Simulation summary

Q: What does r2SCAN give for CaMgSe2 in P4/mmm (-1.5% biaxial strain in the (100) plane)?
A: The c-axis lattice parameter is 5.650 Å, the calculated density is 4.000 g/cm³, the average nearest-neighbor distance ⟨dNN⟩ is 2.825 Å, the min. Ca–1NN distance is 2.825 Å, the longest Ca bond length in the first coordination shell is 2.858 Å and the out-of-plane strain ε⊥ for the (100) orientation is 0.921 %.

Q: What does r2SCAN give for KPdF6 in R-3m (-2.4% uniaxial strain along [1-100])?
A: The c-axis lattice parameter is 7.214 Å, the calculated density is 3.818 g/cm³, the average nearest-neighbor distance ⟨dNN⟩ is 1.981 Å, the min. K–1NN distance is 2.670 Å, the longest K bond length in the first coordination shell is 2.916 Å and the average strain perpendicular to the loading direction is 0.667 %.

Q: What does HSE06 give for BaB2HfO6 in #148 (ε_[11-20] = +1%, uniaxial)?
A: The c-axis lattice parameter is 17.08 Å, the calculated density is 5.473 g/cm³, the average nearest-neighbor distance ⟨dNN⟩ is 1.583 Å, the min. B–1NN distance is 1.369 Å, the longest B bond length in the first coordination shell is 1.371 Å and the average strain perpendicular to the loading direction is -0.379 %.

Q: What does PBEsol give for tetraboron carbide (B4C) in #8?
A: The c-axis lattice parameter is 5.028 Å and the ∠(a, c) is 118.73 °.

Q: What does r2SCAN give for Fe3WSi2 in #123 (ε_[100] = +0.75%, uniaxial)?
A: The c-axis lattice parameter is 8.951 Å, the calculated density is 10.17 g/cm³, the average nearest-neighbor distance ⟨dNN⟩ is 2.386 Å, the min. Fe–1NN distance is 2.329 Å, the longest Fe bond length in the first coordination shell is 2.738 Å and the average strain perpendicular to the loading direction is -0.181 %.

Q: What does r2SCAN give for Nb8Ru in I4/mmm (+1% uniaxial strain along [100])?
A: The c-axis lattice parameter is 3.253 Å, the calculated density is 8.939 g/cm³, the average nearest-neighbor distance ⟨dNN⟩ is 2.796 Å, the min. Nb–1NN distance is 2.782 Å, the longest Nb bond length in the first coordination shell is 3.338 Å and the average strain perpendicular to the loading direction is -0.339 %.

Measurements on unstrained Ti3C2Si (P63/mmc) find a = 3.074, c = 17.68 Å (diffraction) and a density of 4.52 g/cm³ (theoretical density from lattice parameters).
Task: estimate the r2SCAN result for alpha-Ti3C2Si (under biaxial strain of +3% in the (10-10) plane).
Answer: c-axis lattice parameter 18.22 Å, calculated density 4.312 g/cm³, average nearest-neighbor distance ⟨dNN⟩ 2.209 Å, min. Ti–1NN distance 2.078 Å, longest Ti bond length in the first coordination shell 2.231 Å and out-of-plane strain ε⊥ for the (10-10) orientation -1.382 %

Task: estimate the r2SCAN result for niobium gallium carbide (Nb2GaC) in #160 (remark: doubtful).
Answer: c-axis lattice parameter 20.59 Å